Simulation summary

| Formula | Symmetry | System | Functional | Remark | Result | experiment |
|---|---|---|---|---|---|---|
| antifluorite dimagnesium silicide | - | -1.6% isotropic strain within the (001) plane | GGA-PBEsol | - | average volume per atom 20.5 Å3/atom | unstrained Mg2Si (Fm-3m): volume 21.34 Å³/atom (diffraction) |
| BaRh2Zn2B | P4/mmm | - | r²SCAN | - | calculated density 7.52 g/cm3; E_coh 4.15 eV atom⁻¹; electronic density of states at the Fermi level N(EF) 0.31 per eV per atom | - |
| common salt | - | - | HSE | - | calculated direct band gap 6.609 eV | band gap 8.5 eV |
| AlNbRu2 | P4/mmm | - | MACE-MPA-0 (machine-learned potential) | without LO-TO splitting | ω_max(Γ) 350 cm^-1 | - |
| delafossite copper indium oxide | R-3m, No. 166 | - | HSE | - | magnetic moment 0.00 μB per atom | - |
| CoNi2Be2Si2 | R-3m, No. 166 | - | GGA-PBEsol | - | calculated band gap 0.00 eV | - |
| MoSn2 (0001) | P6222, No. 180 | 9.9 Å thin film | HSE | - | calculated band gap 0.00 eV | - |
| YRe2SiC | Cmcm, No. 63 | - | r²SCAN | - | heat of formation -0.54 eV atom⁻¹ | - |
| hcp yttrium | - | - | GGA-PBEsol | - | elastic tensor component C13 24.18 GPa; elastic tensor component C33 83.43 GPa; elastic tensor component C44 25.92 GPa; Poisson's ratio (Voigt–Reuss–Hill average) 0.239; longitudinal sound velocity vl (polycrystalline) 4.061 km/s; S-wave velocity of the polycrystalline material 2.378 km/s | C13 21 GPa, C33 77 GPa, C44 24.31 GPa, Poisson's ratio 0.27 (α), longitudinal speed of sound 4280 m/s (α), transverse speed of sound 2420 m/s, or 2.42 km/s (α) |
| BaIBr | P4/nmm | - | r²SCAN | - | average volume per atom 39.0 Å3/atom | - |
| CeNiAs | P-6m2, No. 187 | - | r²SCAN | - | calculated density 7.78 g/cm3; signed distance to the hull of all other phases (positive above) 40 meV/atom; E_coh 4.96 eV atom⁻¹; electronic density of states at the Fermi level N(EF) 0.59 per eV per atom | - |
| NaLi2CoF6 | P1, No. 1 | - | r2SCAN+U | - | magnetic moment 0.00 μB per atom | - |
| Cu3Au-type ScPt3 | - | uniaxial [001] strain of +1.5% | GGA-PBE | - | electronic DOS in a window of about ±0.2 eV centered on the Fermi energy 0.678 states/eV per atom; mean Fermi velocity ⟨vF⟩ 3.903 10⁵ m/s | - |
| ReAlSi | P4/nmm | - | r²SCAN | - | calculated density 9.89 g/cm3; E_coh 5.79 eV atom⁻¹ | - |
| thorium nitride fluoride | R-3m, No. 166 | - | r2SCAN+rVV10 | - | bulk modulus 154 GPa | - |
| VTaO4 | I-4m2, No. 119 | - | MACE-MPA-0 (machine-learned potential) | - | elastic tensor component C44 32.04 GPa; Poisson's ratio (Voigt–Reuss–Hill average) 0.351; longitudinal sound velocity vl (polycrystalline) 5.693 km/s; S-wave velocity of the polycrystalline material 2.727 km/s; Debye temperature derived from elastic moduli 389.4 K | - |